- praseodymium hydroxide (P63/m, hexagonal): r2SCAN bulk modulus K 69 GPa
- Ni1 Si2 Zr1 (Cmcm, orthorhombic): r2SCAN Drude plasma frequency 3.23 eV, square root of the mean-square Fermi velocity 5.40 ×10⁵ m/s, electrical resistivity times electron MFP 27.0 ×10⁻¹⁶ Ω m², smallest intraband plasma frequency 2.17 eV, ħω_p (max) 3.65 eV, ρλ product along the best axis 21.1 ×10⁻¹⁶ Ω m²
- Cu4 Pd8 Sr1 (I4/mmm, tetragonal): r2SCAN strontium 4d density of states at the Fermi energy per eV per strontium atom 0.18, palladium 4d density of states at the Fermi energy per eV per palladium atom 0.66, copper 3d density of states at the Fermi energy per eV per copper atom 0.16
- Na3 Pu1 S6 Y2 (C2/m, monoclinic): r2SCAN net magnetization 0.42 μB/atom
- silver bismuth tungstate (C2/m, monoclinic): r²SCANh high-frequency dielectric constant ε∞ 4.89, frequency of the lowest Γ-point optical mode -4 cm⁻¹, wavenumber of the highest vibrational mode at the Brillouin zone center with TO–LO splitting 956 cm⁻¹
- Ag1 As1 O6 V1 (C2/c, monoclinic): r2SCAN electron band mass 1.90 m_0
- Fe3 Sn7 (Im-3m, cubic): r2SCAN mean Bader atomic volume of iron 14.5 Å^3, mean Bader atomic volume of tin 23.8 Å^3
- Nb4 Ni6 Ta3 (R-3m, rhombohedral): r2SCAN imaginary part of the interband dielectric function at 3 eV 19, imaginary part of the interband dielectric function at 5 eV 12
- Ca1 S4 Y2 (Pnma, orthorhombic), temp. 300 K: r2SCAN phonon frequency at which cumulative κ_lat reaches 50% of the total 55 cm⁻¹, phonon frequency at which cumulative κ_lat reaches 90% of the total 141 cm⁻¹
- Br3 Si1 Tb3 (I4132, cubic): r2SCAN energy below which phonons contribute half of the electrical resistivity at 77 K 9.7 meV
- C5H7ClN2O3S (P21/c): r²SCAN+rVV10 volume per atom 10.7 Å^3/atom [measured: volume = 11.12 Å³/atom (293 K, diffraction)]
- Al3 As1 Ga1 N3 (P3m1, trigonal): r2SCAN (remark: without LO-TO splitting) highest Γ-point phonon frequency 724 cm⁻¹
- K on a F-terminated diamond(110) substrate: r²SCAN with HSE06 band edges (remark: this method failed its lab check) electron barrier height 0.48 eV, hole barrier height 4.82 eV
- Fe1 Ir3 Zr8 (C222, orthorhombic): r2SCAN density ρ 9.38 g/cm3
- NbS (P3m1): vdW-DF3-opt2 near-Fermi-level density of states (DOS, window half-width ≈ 0.4 eV) 0.608 states/eV per atom
- Ba2 Bi1 La1 O6 (C2/m, monoclinic), hole carriers: r²SCAN + SOC thermoelectric power at room temperature and a carrier density of 1e+18 cm⁻³ 701 uV/K, thermoelectric power at room temperature and a carrier density of 1e+19 cm⁻³ 503 uV/K, thermoelectric power at room temperature and a carrier density of 1e+20 cm⁻³ 312 uV/K, thermoelectric power at room temperature and a carrier density of 1e+21 cm⁻³ 152 uV/K